Calculated properties

## C5H5CuN3O5 (Pnma, orthorhombic)
r2SCAN+rVV10 results
mean atomic volume: 9.9 A^3/atom
experiment: volume = 10.20 Å³/atom (173 K, diffraction)

## Zr2NiRuBi2 (I-42d, tetragonal)
r2SCAN with spin–orbit coupling results
remark: The undoped crystal's own electrons and holes change the coefficient by 10 μV/K or more up to 10¹⁸ per cm³ at 600 K and up to 10¹⁹ at 900 K, and the second set's often at heavier doping and lower temperature too. Those values, of which some even have their sign reversed, hang on the gap, and on giving electrons and holes the same relaxation time. HSE06 gives these bands a gap of 0.67 eV
intrinsic a-axis thermopower at 300 K: -124 μV/K
intrinsic a-axis thermopower at 600 K: -94 μV/K
intrinsic a-axis thermopower at 900 K: -93 μV/K
intrinsic c-axis thermopower at 300 K: 330 μV/K
intrinsic c-axis thermopower at 600 K: 152 μV/K
intrinsic c-axis thermopower at 900 K: 79 μV/K

## ordered PdSn0.75Si0.25 (Pm, monoclinic)
r²SCAN results
number of 4d electrons per palladium atom in filled states: 9.3
centre of gravity of the occupied Pd 4d states with respect to the Fermi energy: -3.88 eV
number of 5s electrons per tin atom in filled states: 1.5
centre of gravity of the occupied Sn 5s states with respect to the Fermi energy: -7.67 eV
number of 5p electrons per tin atom in filled states: 2.5
centre of gravity of the occupied Sn 5p states with respect to the Fermi energy: -3.63 eV

## Ca3PbH2 (Cmcm, orthorhombic)
r²SCAN results
formation energy from the elements: -0.72 eV atom⁻¹

## tetragonal Nb5Ge3, (100) plane strained biaxially by +1%
HSE06 results
mean atomic volume: 16.8 A^3/atom

## Be4Te3O (P-43m, cubic)
r²SCAN results
mass density: 5.094 g/cc
average nearest-neighbour interatomic distance: 2.047 Å
length of lattice vector a: 5.214 Å
average Te-site bond length (4 nearest neighbors): 2.445 Å

## BiICl4 (C2/c)
r2SCAN+rVV10 results
convex hull distance ΔE_hull: 56 meV per atom
E_coh: 2.39 eV atom⁻¹
mass density: 4.02 g/cc
ΔEf with SOC: -0.778 eV atom⁻¹

## Pt6ZnSb (Fm-3m, cubic), neutral Zn monovacancy, 32-atom supercell, referenced to the pure elements
vdW-DF2 results
remark: doubtful: it includes the strain energy of another functional's geometry
formation energy E_f: 0.45 eV

## Ti5SnGa2O2 (Amm2, orthorhombic)
optB88-vdW results
remark: doubtful: it includes the strain energy of another functional's geometry
formation energy from the elements: -1.25 eV atom⁻¹

## Cu7Al (Fm-3m, cubic), in the unit cell of Rh7Al
r²SCAN results
average nearest-neighbour interatomic distance: 2.683 Å
average Cu-site bond length (12 nearest neighbors): 2.683 Å

## CdI2-type VI2 (P-3m1)
r2SCAN+U+rVV10 results
electron band mass: 2.90 mₑ

## KLiPtF6 (P312)
r²SCAN results
calculated Eg (direct): 3.386 eV

## GaAlBi2 (Pmm2), -3% biaxial strain in the (001) plane
PBEsol results
mean atomic volume: 31.0 A^3/atom

## rock-salt strontia (Fm-3m, cubic), Cl substitutional on O
r2SCAN with HSE06 band edges results
remark: further charges may be stable
(0/+1) level's depth below the conduction band minimum: 0.02 eV

## Sr3Co(CN)3 (P6_3/m, hexagonal)
HSE06 with spin–orbit coupling results
relaxation-time-normalized electrical conductivity of the undoped crystal parallel to the a axis at 900 K: 0.00044 ×10¹⁸ per Ω m s
c-axis electrical conductivity per relaxation time σ/τ of the undoped material at 900 K: 0.00030 ×10¹⁸ per Ω m s

## (001)-oriented TaCrP surface (Pnma, orthorhombic), Ta-terminated, with P beneath
r²SCAN results
magnetic moment within the atomic spheres of the uppermost Cr atoms: 2.10 Bohr magnetons